DFT results

Task: estimate the r²SCAN result for intermetallic TiNi6In in P4/mmm.
Answer: reflectance (450 nm) 61 %, reflectance (550 nm) 64 %, reflectance (633 nm) 70 % and reflectance (650 nm) 71 %

Q: What does r²SCAN give for intermetallic SrSc4Al5 in P4/mmm?
A: The plasma frequency is 3.05 eV, the rms Fermi velocity is 4.23 ×10⁵ m/s, the resistivity times mean free path is 24.1 ×10⁻¹⁶ Ω m², the lowest plasma frequency is 1.06 eV, the highest plasma frequency is 3.66 eV and the resistivity times mean free path along best axis is 16.9 ×10⁻¹⁶ Ω m².

Task: estimate the PET-MAD-S 1.6 (machine-learned potential) result for copper silicide (Cu4Si) in I4/m (+2.25% uniaxial deformation along [001]).
Answer: lowest optical phonon at the zone centre (negative if imaginary) 126.1 cm⁻¹

Q: What does r2SCAN+rVV10 with HSE06 band edges give for rhombohedral Ga2O3(0001) covered by rhombohedral Bi4Se3(0001) (remark: this method failed a lab check: a barrier's change between two metals on one substrate)?
A: The electron barrier is 1.72 eV and the hole barrier is 2.92 eV.

Q: What does r²SCAN give for Sr2GdO4 in Pbam?
A: The rms displacement along one axis at 298 K (Sr) is 0.081 Å, the rms displacement along one axis at 298 K (Gd) is 0.070 Å and the rms displacement along one axis at 298 K (O) is 0.091 Å.

Q: What does a dielectric-dependent hybrid with spin–orbit coupling give for K0.5Na0.5TaO3/Sr0.5Ca0.5Sn0.25Ge0.75O3 (substrate: K0.5Na0.5TaO3(001)) (remark: this method failed a lab check: barrier for electrons)?
A: The electron barrier from the first layer into the second is -0.383 eV.

Q: What does HSE06+D3(BJ) give for S2 Sb2 Se1 in R-3m (at p = 3 GPa)?
A: The computed band gap is 0.4 eV.
In the lab, S2 Sb2 Se1 (alloy, Pnma) shows a band gap of 1.42 eV (film, optical transmission).

Q: What does r2SCAN+rVV10 give for cesium sodium terbium chloride (Cs2NaTbCl6) in Fm-3m?
A: The highest phonon frequency is 305 cm-1, the mean phonon frequency is 122 cm-1, the Debye temperature of the mean phonon frequency is 234 K, the widest phonon gap is 49 cm-1, the zero point energy is 22.7 meV/atom and the isochoric specific heat at 298 K is 0.363 J/(g K).

Q: What does r²SCAN give for intermetallic Hf3Zr3CoGa2 in P-62m?
A: The mean Bader basin volume (Hf) is 18.0 Å³, the mean Bader basin volume (Zr) is 17.6 Å³, the mean Bader basin volume (Co) is 20.6 Å³ and the mean Bader basin volume (Ga) is 24.1 Å³.

Q: What does r²SCAN give for neodymium tantalum oxide (Nd3TaO7) in Cmcm?
A: The mean electron effective mass is 2.60 m_e.

Q: What does r²SCAN give for intermetallic Na3Ba9Rh2 in P-3m1?
A: The shear modulus is 6 GPa and the Young's modulus is 15 GPa.

Q: What does r²SCAN give for Bi1 In2 O8 Sb1 in Cmmm (600 K)?
A: The frequency below which heat is carried in 100 nm grains (50%) is 96 cm-1 and the frequency below which heat is carried in 100 nm grains (90%) is 246 cm-1.